Simulation summary

* Al2GaN3 in No. 139, -1.5% biaxial strain parallel to (100): DFT-PBEsol incompressibility 281 GPa
* Ti5SnS4 in R-3m: DFT-PBE incompressibility 124 GPa
* rock-salt SrSe in Fm-3m, at 8 GPa: DFT-PBEsol incompressibility 78 GPa; vs expt.: SrSe (Fm-3m): bulk modulus 45 GPa (powder, high-pressure X-ray diffraction)
* In3As2Sb in No. 119: DFT (LDA) incompressibility 56 GPa
* Ti3Mo in Immm: DFT-r2SCAN incompressibility 135 GPa
* Cu4IBr3 in P-43m: PET-OMAD-S (machine-learned potential) incompressibility 52 GPa
* AlBaGe in No. 187: DFT-PBEsol incompressibility 48 GPa
* Si in Pm-3m, at 10 GPa: DFT-PBE incompressibility 143 GPa; vs expt.: Si (Fd-3m) at ambient pressure: bulk modulus 98 GPa (isothermal)
* PbCuLi2 in No. 216, same cell size and shape as Li2CuSn: PET-OMat-S (machine-learned potential) incompressibility 62 GPa
* ZrSiS in No. 129: DFT-PBEsol incompressibility 141 GPa; vs expt.: bulk modulus 141 GPa (tetragonal PbFCl-type, high-pressure synchrotron XRD)
* OsReTa2 in No. 225: DFT-PBE incompressibility 286 GPa
* YSbTe in No. 129: DFT-r2SCAN incompressibility 64 GPa
* VNbCN in P3m1: SevenNet-l3i5 (machine-learned potential) incompressibility 323 GPa
* rocksalt LiBr in No. 225: DFT-PBEsol incompressibility 29 GPa; vs expt.: bulk modulus 23.8 GPa (NaCl structure, 298 K, adiabatic)
* LiKTe in No. 129: PET-OMAD-S (machine-learned potential) incompressibility 20 GPa
* BPS4 in No. 82: MACE-MPA-0 (machine-learned potential) incompressibility 35 GPa
* Ti2HfCN2 in I4/mmm: DFT-r2SCAN incompressibility 270 GPa
* KI in Fm-3m: DFT (LDA) incompressibility 16 GPa; vs expt.: bulk modulus 12.2 GPa
* B8 BeTe: DFT-r2SCAN incompressibility 69 GPa; vs expt.: BeTe (F-43m): bulk modulus 66.8 GPa
* GaIn2Cu3O6 in No. 12: PET-OMAD-S (machine-learned potential) incompressibility 141 GPa
* AlWHfC in No. 187: PET-OMAD-S (machine-learned potential) incompressibility 170 GPa
* omega-Ti: DFT-PBEsol incompressibility 120 GPa; vs expt.: bulk modulus 107 GPa (equation of state from high pressure-temperature diffraction)
* CdAg2Lu2S5 in No. 12: DFT-r2SCAN incompressibility 72 GPa
* RhRu in No. 164: DFT-PBEsol incompressibility 319 GPa